- BaMn3Ti18O38 (space group P-1): r2SCAN+U Pugh ratio (K/G) 2.12, longitudinal sound velocity v_L 8.07 km/s, transverse acoustic velocity 4.34 km/s, v_m 4.85 km/s, Θ_D 649 K, minimum lattice contribution to the thermal conductivity 1.9 W/m·K
- InAl3P2As2 (space group R3m), +2% biaxial strain in the (0001) plane, other dimensions held: PBEsol ε_s 12.3
- tetragonal W5Si3 (101)/cubic LaCd (111) interface: r2SCAN+rVV10 work of separation (WoS) 2.82 J m⁻², closest atomic contact across the interface 2.82 Å, work function difference (film minus the substrate) 2.23 eV
- Ba2TlNbO6 (space group I4/m): HSE06 lowest zone-center optical phonon frequency (negative if imaginary) 18.40 cm⁻¹
- Sc2CoIrGa4 (space group #38): r2SCAN absolute value of the spin moment μ_S at the Co site (SOC included) 0.65 Bohr magnetons
- amorphous Sb23Te39Se38: r2SCAN+rVV10 (remark: a learned potential made the glass) static permittivity ε_s 42.3
- Sn3Ge8Si (space group #156), +2.25% shear strain between [11-20] and [0001]: HSE06 computed band gap 0.00 eV
- C10H8N2O4 (space group C2/c): r2SCAN+rVV10 average volume per atom 9.0 Å^3/atom; vs observed: volume = 9.49 Å³/atom (120 K, diffraction)
- Tl2SnF6 (space group P-3m1), electrons: r2SCAN + SOC peak thermoelectric power factor per relaxation time at 300 K 6.4 ×10¹⁰ W/(m K² s), peak thermoelectric power factor per relaxation time at 600 K 17 ×10¹⁰ W/(m K² s), peak thermoelectric power factor per relaxation time at 900 K 31 ×10¹⁰ W/(m K² s)
- VCo2Ga4 (space group #166), (01-15) surface plane: RPBE RPBE-calculated carbon adsorption energy ΔE_C* 2.59 eV
- C9H14N3O10S3Tb (space group #2): r2SCAN+rVV10 electron effective mass at 21° from [1−10] 9.3 m0, electron effective mass at 19° from [110] 11 m0, conduction-band effective mass at 10° from the normal to the (001) plane 21 m0
- SrRuSn3 (space group #107): PET-OMat-S (machine-learned potential) Voigt–Reuss–Hill shear modulus 17.24 GPa, VRH Young's modulus 47.15 GPa, C11 85.28 GPa, C12 38.60 GPa, C13 51.40 GPa, C33 82.14 GPa
- Zr3Cu4Si2 (space group P-62m): r2SCAN TCR at 300 K 0.37 % per K, volume resistivity at 77 K 10 uOhm cm, lowest 8 nm nanowire resistivity among the three axes at 300 K 92 uOhm cm, current-weighted MFP at 300 K 4.9 nm, Drude scattering time τ at 300 K 14 fs, carrier thermal conductivity at 300 K according to the Wiedemann–Franz law 9.7 W/m·K
- ScGaAl2N4 (space group #111), -3% uniaxial strain along [001]: MACE-MPA-0 (machine-learned potential) average volume per atom 11.8 Å^3/atom
- BaThBr6 (space group Pmma), Se on Br's site, site 4i at 0.07 0 0.86, in the growth that favours it most: r2SCAN+rVV10 with HSE06 band edges energy of formation for net charge +3 with the electron chemical potential at the VBM -0.94 eV, energy of formation for net charge +2 with the electron chemical potential at the VBM -0.43 eV, energy of formation for net charge +1 with the electron chemical potential at the VBM -0.25 eV, energy of formation for net charge 0 with the electron chemical potential at the VBM 0.99 eV, energy of formation for net charge -1 with the electron chemical potential at the VBM 2.65 eV
- Na4Ce3NdS8 (space group #166): r2SCAN (remark: 4f levels left out) computed band gap 0.81 eV
- CaPt3Al2 (space group #191): r2SCAN computed band gap 0.00 eV
- HgP2 (space group #160): r2SCAN + SOC (remark: The undoped crystal's own electrons and holes change the coefficient by 10 μV/K or more up to 10¹⁸ per cm³ at 600 K and up to 10¹⁹ at 900 K, and the second set's often at heavier doping and lower temperature too. Those values, of which some even have their sign reversed, hang on the gap, and on giving electrons and holes the same relaxation time. r2SCAN usually makes a gap too narrow. HSE06 gives these bands a gap of 0.66 eV) intrinsic σ/τ at 600 K 0.067 ×10¹⁸ per Ω m s, intrinsic σ/τ at 900 K 1.0 ×10¹⁸ per Ω m s
- C3H9ClSi (space group #11), at 8 GPa: DD-r2SCANH computed band gap 9.22 eV
- wurtzite beryllium sulfide: r2SCAN (remark: without LO-TO splitting) highest Γ-point phonon frequency 606 cm⁻¹
- ScRhAgAu (space group #47): r2SCAN ħω_p (intraband, unscreened) 3.22 eV, minimum unscreened plasma energy over polarizations 2.99 eV, lowest plasmon energy 9.93 eV, total solar absorptance of an opaque surface 40 %, daylight transmittance of a 10 nm film 12 %, spectral extent of optical hyperbolicity 0.00 eV
- ThPt2Si2 (space group #129): r2SCAN resistivity × MFP, worst axis 62.6 ×10⁻¹⁶ Ω m²
- NiPd2F9 (space group #150): r2SCAN+U net magnetization 0.08 μB per atom
- SrMoF7 (space group #4): HSE06 maximum absolute local magnetic moment on Mo (atomic-sphere integration) 0.55 Bohr magnetons